First-principles data

PBEsol+DMFT at 600 K with a fixed double counting, paramagnetic run on L12 Ni3In, double counting: fixed, kelvin: 600 finished: paramagnet's gap by DMFT = 0.0 eV, mass enhancement by DMFT = 1.8, electronic heat capacity coefficient γ by DMFT, per formula unit = 24.0 mJ/(mol K²), paramagnet's largest lasting local moment along one axis by DMFT = 0.2 μB, largest instantaneous local moment along one axis by DMFT = 1.00 μB [expt.: Ni3In (P63/mmc): band gap 0 eV (a metal, no gap), Sommerfeld coefficient 51.6 mJ/(mol K²) (with the phonons' share taken from Ni₃Sn, at a low temperature, from the heat capacity, on a sintered polycrystal)]
PBEsol+DMFT at 600 K with a fixed double counting, paramagnetic run on Ni3S2 [R32], double counting: fixed, kelvin: 600 finished: paramagnet's gap by DMFT = 0.0 eV, mass enhancement by DMFT = 1.5, electronic heat capacity coefficient γ by DMFT, per formula unit = 7.7 mJ/(mol K²), paramagnet's largest lasting local moment along one axis by DMFT = 0.1 μB, largest instantaneous local moment along one axis by DMFT = 1.04 μB [expt.: Ni3S2 (R32): band gap 0 eV (a metal, no gap), Sommerfeld coefficient 8.1 mJ/(mol K²) (at low temperatures, by heat-pulse calorimetry)]
PBEsol+DMFT at 600 K with a fixed double counting, paramagnetic run on Co2 Lu1 [I4_1/amd], double counting: fixed, kelvin: 600 finished: paramagnet's gap by DMFT = 0.0 eV, mass enhancement by DMFT = 1.7, electronic heat capacity coefficient γ by DMFT, per formula unit = 13.9 mJ/(mol K²), paramagnet's largest lasting local moment along one axis by DMFT = 0.4 μB, largest instantaneous local moment along one axis by DMFT = 1.51 μB [expt.: Co2 Lu1 (Fd-3m): band gap 0 eV (a metal, no gap), Sommerfeld coefficient 26.55 mJ/(mol K²) (zero field, at 0 K, low-temperature heat capacity)]
PBEsol+DMFT at 1200 K with U = 12 eV and J = 1.28 eV, paramagnetic run on cubic SrVO3, u: 12.0, j: 1.28, double counting: following, kelvin: 1200 finished: paramagnet's gap by DMFT = 0.0 eV, mass enhancement by DMFT = 2.2, electronic heat capacity coefficient γ by DMFT, per formula unit = 9.7 mJ/(mol K²), paramagnet's largest lasting local moment along one axis by DMFT = 0.9 μB, largest instantaneous local moment along one axis by DMFT = 1.71 μB [expt.: SrVO3 (Pm-3m): Sommerfeld coefficient 8.2 mJ/(mol K²) (from about 0.5 to 20 K, by heat-pulse calorimetry, on a polycrystal)]
PBEsol+DMFT at 600 K with a fixed double counting, paramagnetic run on millerite (nickel monosulfide) [R3m] finished: paramagnet's gap by DMFT = 0.0 eV, mass enhancement by DMFT = 1.3, electronic heat capacity coefficient γ by DMFT, per formula unit = 3.5 mJ/(mol K²), largest instantaneous local moment along one axis by DMFT = 1.08 μB, paramagnet's largest lasting local moment along one axis by DMFT = 0.1 μB [expt.: NiS (NiAs type, P63/mmc): Sommerfeld coefficient 6 mJ/(mol K²) (approximate, metallic high-temperature or high-pressure phase); NiS (hexagonal NiAs-type, low-temperature phase, P63/mmc): band gap 0.15 eV (single crystal, optical reflectivity)]
PBEsol+DMFT at 600 K with a fixed double counting, paramagnetic run on ThCr2Si2-type BaCo2As2, double counting: fixed, kelvin: 600 finished: paramagnet's gap by DMFT = 0.0 eV, mass enhancement by DMFT = 1.5, electronic heat capacity coefficient γ by DMFT, per formula unit = 26.4 mJ/(mol K²), paramagnet's largest lasting local moment along one axis by DMFT = 0.3 μB, largest instantaneous local moment along one axis by DMFT = 1.46 μB [expt.: BaCo2As2 (I4/mmm): band gap 0 eV (metallic, no gap), Sommerfeld coefficient 44.4 mJ/(mol K²) (below 10 K, by relaxation calorimetry, on a single crystal)]
PBEsol+DMFT at 600 K, paramagnetic run on Co2 Na1 O4 [Pmmn], double counting: following, kelvin: 600 finished: paramagnet's gap by DMFT = 0.0 eV, mass enhancement by DMFT = 1.8, electronic heat capacity coefficient γ by DMFT, per formula unit = 26.1 mJ/(mol K²), paramagnet's largest lasting local moment along one axis by DMFT = 0.5 μB, largest instantaneous local moment along one axis by DMFT = 1.34 μB [expt.: Co2 Na1 O4 (P63/mmc): Sommerfeld coefficient 49.98 mJ/(mol K²) (approximate value)]
PBEsol+DMFT at 600 K with a fixed double counting, paramagnetic run on Ba1 Ni1 S2 [P4/nmm], double counting: fixed, kelvin: 600 finished: paramagnet's gap by DMFT = 0.0 eV, mass enhancement by DMFT = 1.6, electronic heat capacity coefficient γ by DMFT, per formula unit = 7.7 mJ/(mol K²), paramagnet's largest lasting local moment along one axis by DMFT = 0.3 μB, largest instantaneous local moment along one axis by DMFT = 1.11 μB [expt.: Ba1 Ni1 S2 (P4/nmm): Sommerfeld coefficient 2.148 mJ/(mol K²) (below 8 K, by relaxation calorimetry, on single crystals)]
PBEsol+DMFT at 600 K with a fixed double counting, paramagnetic run on Ga4 Mn1 [Im-3m], double counting: fixed, kelvin: 600 finished: paramagnet's gap by DMFT = 0.0 eV, mass enhancement by DMFT = 1.7, electronic heat capacity coefficient γ by DMFT, per formula unit = 19.5 mJ/(mol K²), paramagnet's largest lasting local moment along one axis by DMFT = 0.7 μB, largest instantaneous local moment along one axis by DMFT = 2.02 μB [expt.: Ga4 Mn1 (Im-3m): band gap 0 eV (a metal, no gap), Sommerfeld coefficient 9.15 mJ/(mol K²) (at low temperatures, by relaxation calorimetry, on several crystals glued together)]
PBEsol+DMFT at 600 K with U = 8.5 eV and a fixed double counting, paramagnetic run on CaCu5-type LaNi5 [P6/mmm], u: 8.5, double counting: fixed, kelvin: 600 finished: paramagnet's gap by DMFT = 0.0 eV, mass enhancement by DMFT = 1.9, electronic heat capacity coefficient γ by DMFT, per formula unit = 43.0 mJ/(mol K²), paramagnet's largest lasting local moment along one axis by DMFT = 0.2 μB, largest instantaneous local moment along one axis by DMFT = 1.03 μB [expt.: LaNi5 (Haucke compound, P6/mmm): band gap 0 eV (a metal, no gap), Sommerfeld coefficient 36.48 mJ/(mol K²) (polycrystal, low-temperature calorimetry)]